crystal & symmetry & system & method & remark & result & measured \\
\hline
Au10Zn6Ga & No. 162 & - & DFT (r2SCAN) & - & volume 16.5 Å3/atom & - \\
SrZnO2 & No. 62 & - & DD-r2SCANH with spin-orbit coupling & - & calculated band-gap energy 5.02 eV & SrZnO2 (Pnma): band gap = 3.95 eV (nanostructure, optical absorption edge) \\
NdZn(110)/SrAs(10-10) stack & - & - & r2SCAN+rVV10 with HSE06 band edges & this method failed a lab check: a barrier's change between two metals on one substrate; 4f levels left out & n-type SBH -0.01 eV; p-type SBH 0.58 eV & - \\
ordered CsMg0.5Cd0.5Sb0.5As0.5 & No. 24 & - & mBEEF & - & electron effective mass 0.18 mₑ & - \\
dolomite-type BaTi(BO3)2 & - & - & DFT (r2SCAN) & - & VB1–VB2 splitting 0.23 eV & - \\
LaC & No. 12 & - & r2SCAN+rVV10 & - & perceptual lightness L* 73; CIE a* -1; b* 20; C*ab 20 & - \\
zinc-blende BP & No. 216 & substitutional tellurium impurity at the boron site (Te(B)), 1 in 27 & HISS & doubtful & calculated widest gap in the density of states around EF 1.100 eV; M_tot per cell 0.250 Bohr magnetons; largest local spin magnetic moment μ_spin 0.025 Bohr magnetons & undoped BP (zinc blende, F-43m): band gap = 2.0 eV \\
Y2(CO3)3 & No. 199 & - & DFT (r2SCAN) & signs depend on the cell's orientation & d14 coefficient -5.4 pC/N & - \\
Nb2Ru4TiAl & No. 123 & 1 + 1 superlattice & hybrid DFT (HSE06) & - & calculated band-gap energy 0.00 eV & - \\
AgMg2WO6 & No. 1 & at 300 K & DFT (r2SCAN) & - & κL 3.7 W/mK; lattice thermal conductivity κ_pure of isotopically pure material 3.7 W/mK; κL at 100 nm grain size 2.7 W/mK; lattice thermal diffusivity 1.3 mm²/s; isochoric volumetric heat capacity 2.81 MJ/(m³ K); anharmonic linewidth/frequency (heat-capacity-weighted, %) 3.2 & - \\
Cu(100)/LaOF(001) interface & - & - & r2SCAN+rVV10 & this method failed a lab check: work of separation & interface separation energy 0.813 J/m2 & - \\
Cu2ScF8 & No. 12 & - & DFT (r2SCAN) & - & total magnetic moment per atom 0.00 μB per atom & - \\
Sr2Pt4CuSn3 & No. 115 & - & DFT (r2SCAN) & - & resistivity × MFP, worst axis 27.2 ×10⁻¹⁶ Ω m² & - \\
Hf2ZrPd4As4 & No. 6 & - & DFT (r2SCAN) & - & volume 18.0 Å3/atom & - \\
EuNiGe2 & Cmcm & - & DFT (r2SCAN) & - & largest sphere-integrated spin magnetisation 6.72 Bohr magnetons & - \\
Sc2ZnIn & No. 123 & - & DFT (r2SCAN) & - & mean Bader effective charge QB of Sc 1.39 e; mean Bader effective charge QB of Zn -1.23 e; mean Bader effective charge QB of In -1.55 e & - \\
diamond-cubic Ge & - & sulfur-phosphorus pair (S(Ge)–P(Ge)) & DFT (r2SCAN) & at or just beyond a band edge in HSE06 & E(1+/1-) - E_VBM 0.61 eV & - \\
LaRhCuGa2 & P4/nmm & - & DFT (r2SCAN) & - & minimum Cu–Ga interatomic distance 2.48 Å; minimum Rh–Ga interatomic distance 2.48 Å; minimum La–Rh interatomic distance 3.26 Å & - \\
MnGa2TeO8 & No. 65 & (010)-oriented surface, 2 O termination above MnGa2TeO4, from the bulk band edges & r2SCAN+U & - & surface electron affinity χ 6.19 eV & - \\
γ-InSe & - & -0.8% uniaxial strain along [11-20] & r2SCAN+D3(BJ) & - & strain energy per atom 0.375 meV atom⁻¹; axial stress under uniaxial loading (tensile positive) -0.499 GPa & - \\
Ca6Al2NF & Fm-3m & - & DFT (r2SCAN) & - & volume scaling exponent of the magnetic moment 0.20 & - \\
PdAu2Sb6 & No. 162 & - & r2SCAN+rVV10 & - & rigidity modulus 32.8 GPa; elastic modulus (E) 86.9 GPa; Poisson's ratio 0.33; density ρ 8.94 g/cc; bulk modulus (K) 82.4 GPa; elastic anisotropy (universal index) 0.47 & - \\
Ba3Co4Ge4 & No. 217 & - & DFT-PBEsol & - & density of states within about 0.4 eV of the Fermi energy 0.789 states/eV per atom & - \\
Ca2Sc3Pt4 & No. 14 & - & DFT (r2SCAN) & - & density of states at the Fermi energy including spin-orbit interaction 0.56 per eV per atom; binding energy per atom relative to free atoms (SOC included) 5.21 eV/atom & - \\
InGeAsO6 & No. 149 & - & r2SCAN+rVV10 & - & total magnetic moment per atom 0.00 μB per atom & - \\
KYbP2O7 & P21/c & - & DFT (r2SCAN) & - & total magnetic moment per atom 0.09 μB per atom & - \\
NdTaO4 & No. 36 & - & r2SCANh & - & heat of formation -3.48 eV/atom & - \\
BeV4O9 & No. 85 & - & r2SCANh & - & volume 11.1 Å3/atom & - \\
SrMgB2O5 & P21/c & - & hybrid DFT (HSE06) & - & calculated band-gap energy 6.62 eV & - \\
Rb2MnCl6 & Fm-3m & spins up-up-down-down & DD-r2SCANH & - & total magnetic moment per atom 0.00 μB per atom & - \\
ZrRhPdZn & No. 216 & - & DFT (r2SCAN) & - & imaginary part of the interband dielectric function at 0.5 eV 83; imaginary part of the interband dielectric function at 0.75 eV 29; imaginary part of the interband dielectric function at 1 eV 30; imaginary part of the interband dielectric function at 1.25 eV 15; imaginary part of the interband dielectric function at 1.5 eV 14; imaginary part of the interband dielectric function at 2 eV 10 & - \\
ZrTi4Co & No. 12 & - & DFT (r2SCAN) & - & orbital-resolved DOS at EF for Zr 4d (eV⁻¹ per Zr atom) 0.57; orbital-resolved DOS at EF for Ti 3d (eV⁻¹ per Ti atom) 0.85; orbital-resolved DOS at EF for Co 3d (eV⁻¹ per Co atom) 0.35 & - \\